Formula & Space group & Case & Theory & Remark & Result & experimental value \\
\hline
sodium nickel scandium oxide Na$_{3}$Ni$_{2}$ScO$_{6}$ & C2/m, monoclinic & - & HSE06 & - & calculated least direct gap 2.39 eV & - \\
NaSr$_{4}$GdYAl(BO$_{3}$)$_{6}$ & P1, triclinic & - & r2SCAN & - & calculated gap's slope with the logarithm of the volume -3.61 eV; gap's slope with pressure 42.0 meV per GPa; calculated least direct gap's slope with the logarithm of the volume -3.51 eV; growth of the moments for 1% more volume 0.00 % & - \\
Th$_{2}$B$_{2}$C$_{3}$ & Pnnm, orthorhombic & - & r2SCAN & - & bulk modulus 165 GPa & - \\
YPS & P4/nmm, tetragonal & - & r2SCAN & - & nearest neighbours (P–P) 2.62 Å; nearest neighbours (Y–S) 2.74 Å & - \\
lanthanum aluminum oxide LaAl$_{3}$O$_{6}$ & C2/c, monoclinic & native O interstitial ($\mathrm{O_{i}}$) & the study of a defect (r²SCAN, against HSE06's band edges) & - & defect's formation energy in mid-gap, under the growth that favours it 0.81 eV; interstitial's formation energy in mid-gap, from its element -0.29 eV & - \\
scandium cobalt iridium boride Sc$_{2}$CoIr$_{5}$B$_{2}$ & P4/mbm, tetragonal & - & r2SCAN & - & largest atomic moment 2.40 μB; magnetisation 0.04 T; size of the spin polarisation at Fermi level 1 %; lead of parallel spins over the best other order -9 meV per magnetic atom & saturation moment per atom 0.12 μB (polycrystal, Faraday balance) \\
strontium magnesium oxide SrMgO$_{2}$ & Pnma, orthorhombic & - & r2SCAN & - & highest phonon frequency 687 cm-1; highest longitudinal phonon frequency at gamma 687 cm-1; mean phonon frequency 315 cm-1; Debye temperature of the mean phonon frequency 605 K; widest phonon gap 0 cm-1; zero point energy 58.6 meV/atom & - \\
lithium copper neptunium selenide Li$_{3}$CuNp$_{2}$Se$_{6}$ & C2/m, monoclinic & - & r2SCAN & - & field gradient Vzz (Cu) 0.84 ×10²¹ V/m²; field gradient's asymmetry (Cu) 0.03; quadrupole coupling size (Cu) 4.47 MHz; highest NQR line (Cu) 2.23 MHz & - \\
Al4GeO8 & C2/m & at 300 K & r2SCAN & - & median free path (heat carriers) 51 nm; median speed (heat carriers) 4.7 km/s; median lifetime (heat carriers) 10 ps & - \\
K$_{2}$Ni$_{3}$Ge$_{5}$O$_{14}$ & P-1, triclinic & - & r²SCAN+U & - & bulk modulus 93 GPa & - \\
zincblende AlN & - & -1% uniaxial strain along [110] & HSE06 & - & calculated band gap 4.5 eV & unstrained AlN (zincblende, F-43m): band gap 5.34 eV \\
lanthanum bismuth indium oxide La$_{2}$BiInO$_{7}$ & Imma, orthorhombic & - & r2SCAN & - & bulk modulus 151 GPa & - \\
GeSbSe & Pnna, orthorhombic & - & r²SCAN+rVV10 & - & mean Bader charge (Ge) 0.46 e; mean Bader charge (Sb) 0.11 e; mean Bader charge (Se) -0.57 e & - \\
HgGaSbTe & R3m, rhombohedral & at 300 K & r²SCAN+rVV10 & - & lattice thermal conductivity within one 100 nm grain (a) 1.8 W/(m K); lattice thermal conductivity within one 100 nm grain (b) 1.8 W/(m K); lattice thermal conductivity within one 100 nm grain (c) 0.86 W/(m K) & - \\
CaPd2Ga2 & P4/nmm & - & r2SCAN & - & colour CIELAB (L*) 88; colour CIELAB (a*) -2; colour CIELAB (b*) 11; colour CIELAB (C*) 12 & - \\
InGa$_{5}$Sn$_{4}$ intermetallic & P4/mmm, tetragonal & - & r2SCAN & - & width of hyperbolic range 0.00 eV; mean interband ε2 from 800 to 2500 nm 57 & - \\
rubidium lithium iridium iodide Rb$_{2}$LiIrI$_{6}$ & P-3m1, trigonal & at 2 GPa & PBEsol & - & calculated band gap 1.1 eV & - \\
palladium zinc arsenide Pd$_{14}$ZnAs & Amm2, orthorhombic & - & r2SCAN & - & field gradient Vzz (Zn) -3.26 ×10²¹ V/m²; field gradient's asymmetry (Zn) 0.75; quadrupole coupling size (Zn) 9.62 MHz; highest NQR line (Zn) 2.65 MHz; field gradient Vzz (As) -5.62 ×10²¹ V/m²; field gradient's asymmetry (As) 0.04 & - \\
Ag$_{2}$BeSiSe$_{4}$ & I-4, tetragonal & Be-site vacancy (VBe), in the growth that favours it most & r²SCAN with HSE06 band edges & further charges may be stable & formation energy with Fermi level at valence band top (charge +2) 1.91 eV; formation energy with Fermi level at valence band top (charge -2) 2.46 eV & - \\
Sc2Ni9In & R-3m & - & r2SCAN & - & quadrupole coupling size (In) 200 MHz; highest NQR line (In) 33.4 MHz & - \\
KPu2Cl6 & P-31m & - & r²SCAN+U & - & magnetisation 0.42 T & - \\
Ca$_{3}$Zn$_{4}$Al$_{7}$ intermetallic & C2/m, monoclinic & - & r2SCAN & - & interband ε2 (0.5 eV) 84; interband ε2 (0.75 eV) 56; interband ε2 (1 eV) 45; interband ε2 (1.25 eV) 34; interband ε2 (1.5 eV) 29; interband ε2 (2 eV) 25 & - \\
Fe2Al2Sb2O9 & Pbam & - & r²SCAN+U & - & energy of formation -2.2 eV per atom & - \\
cobalt tin germanide CoSnGe & F-43m, cubic & - & r2SCAN & - & bulk modulus 120 GPa & - \\
glassy Ge$_{50}$S$_{30}$Ga$_{20}$ & - & - & r²SCAN+rVV10 & a learned potential made the glass; this method failed its lab check; its conductivities tend to be low & Allen-Feldman thermal conductivity (100 K) 0.271 W/(m K); Allen-Feldman thermal conductivity (150 K) 0.308 W/(m K); Allen-Feldman thermal conductivity (200 K) 0.325 W/(m K); Allen-Feldman thermal conductivity (250 K) 0.333 W/(m K); Allen-Feldman thermal conductivity (400 K) 0.344 W/(m K); Allen-Feldman thermal conductivity (500 K) 0.346 W/(m K) & - \\
palladium fluoride PdF$_{4}$ & Fdd2, orthorhombic & positive charge carriers (holes) & r²SCAN + spin-orbit coupling & The undoped crystal's own electrons and holes change the coefficient by 10 μV/K or more up to 10¹⁹ per cm³ at 900 K, and the second set's often at heavier doping and lower temperature too. Those values hang on the gap, and on giving electrons and holes the same relaxation time. r2SCAN usually makes a gap too narrow. HSE06 gives these bands a gap of 2.97 eV; The holes are so heavy that they may hop rather than move in bands, which the calculation assumes & highest power factor over relaxation time (300 K) 11 ×10¹⁰ W/(m K² s); highest power factor over relaxation time (600 K) 14 ×10¹⁰ W/(m K² s); highest power factor over relaxation time (900 K) 15 ×10¹⁰ W/(m K² s) & - \\
Cd$_{3}$Zn$_{3}$Se$_{2}$Te$_{4}$ & Cm, monoclinic & on the lattice of Cd3Zn3S2Te4 & HSE06 & - & calculated band gap 1.3 eV & - \\
potassium hexafluorobismuthate & No. 132 & - & r2SCAN & - & mean Bader charge (K) 0.93 e; mean Bader charge (Bi) 3.03 e; mean Bader charge (F) -0.66 e & - \\
wurtzite CdS & - & +3% uniaxial strain along [0001] & optB88-vdW & - & energy relative to the unstrained cell 4.255 meV/atom; uniaxial stress, positive in tension 1.916 GPa & - \\
hafnium zirconium oxide HfZrO$_{4}$ & Pc, monoclinic & W on the Hf site complexed with a Hf-site vacancy (WHf–VHf), an ordered alloy & r2SCAN & W_Hf–v_Hf(-4) may not be converged; W_Hf–v_Hf(-5) may not be converged; W_Hf–v_Hf can rearrange into a lower defect; a level of W_Hf–v_Hf may be missing & transition level above valence band (-4/-5) 4.40 eV & - \\
Mo(S$_{0.7435}$O$_{0.2565}$)$_{2}$ & R3m, rhombohedral & random substitutional alloy & HSE06 & - & calculated band gap with spin-orbit coupling 1.45 eV; least direct gap at the points calculated 2.32 eV; calculated gap bowing -0.50 eV & - \\
LaTi0.125Y0.875O3 & Pnma & random alloy & r²SCAN+U & - & mean sizes of spin moments in atomic spheres (Ti) 0.69 μB & - \\